Calculated properties

According to PBEsol, BaPd4Ge12 in Im-3 has a PBEsol orientation-averaged coefficient of linear thermal expansion α at room temperature in the full quasiharmonic approximation of 11.1 10⁻⁶/K and a PBEsol percentage of the other modes' thermal expansion cancelled at room temperature by phonons that stiffen on expansion of 9 %. At the PBEsol, fully quasi-harmonic level, Cu3Au-type NaPb3 shows a PBEsol orientation-averaged coefficient of linear thermal expansion α at room temperature in the full quasiharmonic approximation of 28.3 10⁻⁶/K. At the PBEsol level, cubic Er2Pd6Be in Fm-3m, cubic shows a PBEsol orientation-averaged coefficient of linear thermal expansion α at room temperature in the full quasiharmonic approximation of 12.0 10⁻⁶/K and a PBEsol percentage of the other modes' thermal expansion cancelled at room temperature by phonons that stiffen on expansion of 0.0 %. According to PBEsol, orthorhombic U2MoB6 in Pbam, orthorhombic has a PBEsol orientation-averaged coefficient of linear thermal expansion α at room temperature in the full quasiharmonic approximation of 4.8 10⁻⁶/K and a fraction of the positive contribution to thermal expansion canceled by modes with negative Grüneisen parameters at room temperature (PBEsol) of 0.0 %. According to PBEsol, fully quasi-harmonic, epsilon-ZrH2 has a PBEsol orientation-averaged coefficient of linear thermal expansion α at room temperature in the full quasiharmonic approximation of 6.3 10⁻⁶/K. In experiments on it, the linear thermal expansion coefficient is 9.3 10⁻⁶/K (polycrystal, 297 to 573 K, X-ray diffraction). At the PBEsol, fully quasi-harmonic level, tetragonal LaB2C2 in P4/mbm, tetragonal shows a PBEsol orientation-averaged coefficient of linear thermal expansion α at room temperature in the full quasiharmonic approximation of 5.3 10⁻⁶/K. According to PBEsol, fully quasi-harmonic, hexagonal PrAcI6 in P-6, hexagonal has a PBEsol orientation-averaged coefficient of linear thermal expansion α at room temperature in the full quasiharmonic approximation of 25.1 10⁻⁶/K. At the PBEsol, fully quasi-harmonic level, tetragonal NbBeB in I4_1md, tetragonal shows a PBEsol orientation-averaged coefficient of linear thermal expansion α at room temperature in the full quasiharmonic approximation of 5.5 10⁻⁶/K. At the PBEsol level, orthorhombic TaPtSi in Pnma, orthorhombic shows a PBEsol orientation-averaged coefficient of linear thermal expansion α at room temperature in the full quasiharmonic approximation of 8.7 10⁻⁶/K, a PBEsol percentage of the other modes' thermal expansion cancelled at room temperature by phonons that stiffen on expansion of 0.0 % and a PBEsol-calculated average linear TEC mismatch with a 8 × 10⁻⁶ K⁻¹ target in the range 300–1000 K of 0.8 10⁻⁶/K. According to PBEsol, fully quasi-harmonic, hexagonal LiMgGa4 in P-6m2, hexagonal has a PBEsol orientation-averaged coefficient of linear thermal expansion α at room temperature in the full quasiharmonic approximation of 24.0 10⁻⁶/K. According to PBEsol, tetragonal Ta4W3 in I4/mmm, tetragonal has a PBEsol orientation-averaged coefficient of linear thermal expansion α at room temperature in the full quasiharmonic approximation of 5.8 10⁻⁶/K and a fraction of the positive contribution to thermal expansion canceled by modes with negative Grüneisen parameters at room temperature (PBEsol) of 0.0 %. At the PBEsol, fully quasi-harmonic level, rocksalt TmSb shows a PBEsol orientation-averaged coefficient of linear thermal expansion α at room temperature in the full quasiharmonic approximation of 10.7 10⁻⁶/K. According to PBEsol, Zr2B2C in R-3m has a PBEsol orientation-averaged coefficient of linear thermal expansion α at room temperature in the full quasiharmonic approximation of 5.2 10⁻⁶/K and a PBEsol percentage of the other modes' thermal expansion cancelled at room temperature by phonons that stiffen on expansion of 0.0 %. According to PBEsol, orthorhombic BeB2C2 in Pmmn, orthorhombic has a PBEsol orientation-averaged coefficient of linear thermal expansion α at room temperature in the full quasiharmonic approximation of 3.4 10⁻⁶/K and a PBEsol percentage of the other modes' thermal expansion cancelled at room temperature by phonons that stiffen on expansion of 0.0 %. According to PBEsol, β-LuAlB4 has a PBEsol orientation-averaged coefficient of linear thermal expansion α at room temperature in the full quasiharmonic approximation of 7.5 10⁻⁶/K and a PBEsol percentage of the other modes' thermal expansion cancelled at room temperature by phonons that stiffen on expansion of 0.0 %. At the PBEsol level, orthorhombic YScAu in Pnma, orthorhombic shows a PBEsol orientation-averaged coefficient of linear thermal expansion α at room temperature in the full quasiharmonic approximation of 11.2 10⁻⁶/K and a PBEsol percentage of the other modes' thermal expansion cancelled at room temperature by phonons that stiffen on expansion of 0.0 %. At the PBEsol level, cubic PmTmMg2 in Fm-3m, cubic shows a PBEsol orientation-averaged coefficient of linear thermal expansion α at room temperature in the full quasiharmonic approximation of 15.6 10⁻⁶/K and an isentropic temperature-pressure coefficient (PBEsol, 300 K) of 8.6 K/GPa. At the PBEsol, fully quasi-harmonic level, NaCl-type InTe shows a PBEsol orientation-averaged coefficient of linear thermal expansion α at room temperature in the full quasiharmonic approximation of 23.5 10⁻⁶/K. At the PBEsol level, cubic La4Ge3 in I-43d, cubic shows a PBEsol orientation-averaged coefficient of linear thermal expansion α at room temperature in the full quasiharmonic approximation of 10.7 10⁻⁶/K and a PBEsol percentage of the other modes' thermal expansion cancelled at room temperature by phonons that stiffen on expansion of 0.0 %. At the PBEsol level, VFeP in Pnma shows a PBEsol orientation-averaged coefficient of linear thermal expansion α at room temperature in the full quasiharmonic approximation of 7.5 10⁻⁶/K and a PBEsol percentage of the other modes' thermal expansion cancelled at room temperature by phonons that stiffen on expansion of 0.0 %. At the PBEsol level, tetragonal Y2AgAu2 in I4/mmm, tetragonal shows a PBEsol orientation-averaged coefficient of linear thermal expansion α at room temperature in the full quasiharmonic approximation of 15.2 10⁻⁶/K, a PBEsol percentage of the other modes' thermal expansion cancelled at room temperature by phonons that stiffen on expansion of 0.0 % and a PBEsol-calculated average linear TEC mismatch with a 21 × 10⁻⁶ K⁻¹ target at room temperature of 7.1 10⁻⁶/K. According to PBEsol, cubic LiRh2Sb in Fm-3m, cubic has a PBEsol orientation-averaged coefficient of linear thermal expansion α at room temperature in the full quasiharmonic approximation of 10.9 10⁻⁶/K and a fraction of the positive contribution to thermal expansion canceled by modes with negative Grüneisen parameters at room temperature (PBEsol) of 0.0 %. According to PBEsol, fully quasi-harmonic, monoclinic LiTi3N4 in C2/m, monoclinic has a PBEsol orientation-averaged coefficient of linear thermal expansion α at room temperature in the full quasiharmonic approximation of 9.5 10⁻⁶/K. According to PBEsol, fully quasi-harmonic, orthorhombic ThAlGeSi in Cmcm, orthorhombic has a PBEsol orientation-averaged coefficient of linear thermal expansion α at room temperature in the full quasiharmonic approximation of 16.5 10⁻⁶/K.